{"compound": "ordered CuIn₀.₅Al₀.₅S₂", "space_group": "I4̄2m, No. 121", "system": "(100) surface, slab thickness = 10.8 Å", "method": "HSE06", "conduction band minimum below the vacuum level [eV]": 3.7}
{"compound": "InSb₄Te₇", "space_group": "P3̄m1, No. 164", "method": "r2SCAN+rVV10", "plasma frequency along the a axis [eV]": 1.66, "plasma frequency ωp along b [eV]": 1.66, "ωp,c [eV]": 0.87, "maximum plasma frequency over all directions [eV]": 1.66}
{"compound": "intermetallic VWMo₄", "space_group": "Cmmm, No. 65", "method": "r2SCAN", "V 3d contribution to N(EF) in states per eV per V atom": 0.64, "W 5d contribution to N(EF) in states per eV per W atom": 0.29, "Mo 4d contribution to N(EF) in states per eV per Mo atom": 0.35}
{"compound": "AgScSnS4", "space_group": "Imma", "system": "electrons", "method": "r2SCAN with spin–orbit coupling", "remark": "The undoped crystal's own electrons and holes change the coefficient by 10 μV/K or more up to 10¹⁸ per cm³ at 600 K and up to 10¹⁹ at 900 K, and the second set's often at heavier doping and lower temperature too. Those values hang on the gap, and on giving electrons and holes the same relaxation time. r2SCAN usually makes a gap too narrow. HSE06 gives these bands a gap of 0.92 eV", "absolute Seebeck coefficient S(T = 900 K) at doping level N = 1e+18 cm⁻³ [μV K⁻¹]": -118, "absolute Seebeck coefficient S(T = 900 K) at doping level N = 1e+19 cm⁻³ [μV K⁻¹]": -185, "absolute Seebeck coefficient S(T = 900 K) at doping level N = 1e+20 cm⁻³ [μV K⁻¹]": -139}
{"compound": "Cmcm TiSi2(010) on R3m Sb2TeSe2(0001)", "method": "r2SCAN+rVV10", "minimum interfacial distance [Å]": 2.60}
{"compound": "ordered GeS₀.₅Se₀.₅", "space_group": "Pmc2₁, No. 26", "system": "nanosheet, 3-layer", "method": "rev-vdW-DF2", "cleavage energy Ecl [J/m2]": 0.5}
{"compound": "rock-salt gallium(III) nitride", "space_group": "Fm3̄m, No. 225", "system": "(110) biaxial strain, ε = -1.5%", "method": "r2SCAN", "average volume per atom [Å3/atom]": 9, "experiment": "unstrained GaN (P63mc): volume = 11.52 Å³/atom (diffraction)"}
{"compound": "intermetallic ZrFeZn", "space_group": "Imma, No. 74", "method": "r2SCAN", "shortest Fe–Fe distance [Å]": 2.53, "shortest Zn–Zn distance [Å]": 2.56, "Zr–Zn nearest-neighbor distance [Å]": 2.97}
{"compound": "bismuth aluminum selenide (BiAlSe₃)", "space_group": "Ama2, No. 40", "method": "r2SCAN+rVV10 shifted to the HSE06 gap", "calculated absorption onset relative to the band gap [eV]": 0.34, "photon energy at which the direct absorption coefficient reaches 10 μm⁻¹ [eV]": 2.76, "optical absorption coefficient for vertical transitions at a wavelength of 589 nm [per μm]": 0.00, "ideal solar cell efficiency for a 0.5 μm thick absorber with direct absorption only [%]": 9.9}
{"compound": "zircon-structured ZrSiO₄ (101) covered by Pb (001)", "method": "r2SCAN+rVV10", "remark": "this method failed a lab check: a work of adhesion's change between two substrates", "work of separation (WoS) [J/m2]": 0.67, "min(W_sep, 2γ_metal) [J/m2]": 0.67, "contact angle (CA) [degrees]": 64}
{"compound": "C₈H₆O₅Zn", "space_group": "Pca2₁, No. 29", "method": "r2SCAN+rVV10", "average Bader charge of Zn [e]": 1.39, "average Bader charge of H [e]": 0.28, "average Bader charge of C [e]": 0.41, "average Bader charge of O [e]": -1.26}
{"compound": "BiInO3", "space_group": "Pcca", "system": "electrons", "method": "r2SCAN with spin–orbit coupling", "absolute Seebeck coefficient S(T = 900 K) at doping level N = 1e+18 cm⁻³ [μV K⁻¹]": -503, "absolute Seebeck coefficient S(T = 900 K) at doping level N = 1e+19 cm⁻³ [μV K⁻¹]": -308, "absolute Seebeck coefficient S(T = 900 K) at doping level N = 1e+20 cm⁻³ [μV K⁻¹]": -134}
{"compound": "(H₃O)₂SnF₆·2H₂O", "space_group": "P2₁/c, No. 14", "method": "r2SCAN+rVV10", "per-atom electron population of the occupied H(1s) states": 0.4, "band center ε_1s − E_VBM of occupied H states [eV]": -6.20, "per-atom electron population of the occupied F(2p) states": 5.6, "band center ε_2p − E_VBM of occupied F states [eV]": -1.80}
{"compound": "C₁₅H₁₂N₂O₂", "space_group": "Cc, No. 9", "method": "r2SCAN+rVV10", "convex hull distance ΔE_hull [meV atom⁻¹]": 265, "cohesion energy [eV/atom]": 5.19, "crystal density [g cm⁻³]": 1.39}
{"compound": "O₆₃.₆₄Zr₁₈.₁₈Al₁₈.₁₈ glass", "system": "point defect Rh_Al, mean value for the sites sampled", "method": "HSE06", "remark": "this method failed its lab check; a learned potential made the glass", "(+/0) CTL above the VBM [eV]": 1.53, "donor ionization energy (+/0) [eV]": 3.74, "acceptor ionization energy (0/-) [eV]": 2.74, "(0/-) CTL below the CBM [eV]": 2.53, "(-/2-) CTL above the VBM [eV]": 3.68, "(-/2-) CTL below the CBM [eV]": 1.60}
{"compound": "bismuth copper platinum oxide (Bi₂CuPtO₆)", "space_group": "P2₁/c, No. 14", "method": "r2SCAN", "remark": "without LO-TO splitting", "highest optical phonon frequency at Γ [cm-1]": 626}
{"compound": "intermetallic La₄Ni₂Cu₅", "space_group": "P2/m, No. 10", "method": "r2SCAN", "ρλ figure of merit along the worst transport axis [×10⁻¹⁶ Ω m²]": 20.5}
{"compound": "Ti8C2N5", "space_group": "Immm", "system": "(001) surface", "method": "r2SCAN", "E_surf [J/m2]": 1.8}
{"compound": "lithium nickel oxide (Li₂Ni₅O₉)", "space_group": "P1, No. 1", "system": "(101̄) surface", "method": "r2SCAN", "E_surf [J/m2]": 0.9}
{"compound": "calcium lanthanum oxide (CaLa₂O₄)", "space_group": "Pnma, No. 62", "method": "HSE06", "calculated direct band gap [eV]": 4.74, "calculated Eg (with SOC) [eV]": 4.50}
{"compound": "Gd₄N₂S₃", "space_group": "C2/m, No. 12", "method": "r2SCAN", "spacing between the uppermost valence band and the next one of like spin [eV]": 0.64}
{"compound": "ordered Ge₀.₄₃₇₅Si₀.₅₆₂₅", "space_group": "P1, No. 1", "method": "r2SCAN shifted to the HSE06 gap", "RI at 589 nm (vibration direction 28° from a)": 4.09, "principal refractive index at 589 nm (axis inclined 28° to c)": 4.10, "principal refractive index at 589 nm approximately along b*": 4.12}
{"compound": "strontium nickel copper silicide (Sr₂Ni₃CuSi₂)", "space_group": "P3m1, No. 156", "method": "r2SCAN", "plasma energy ħω_p along a [eV]": 6.4, "Drude plasma energy ħω_p in the c direction [eV]": 0.81}
{"compound": "MgIn₂S₄ (magnesium thioindate)", "space_group": "Fd3̄m, No. 227", "system": "(110) surface, outermost layer a half layer of S, subsurface a half layer of In, a half layer of S and MgInS₂, from the bulk band edges", "method": "HSE06", "surface ionization energy [eV]": 7.2}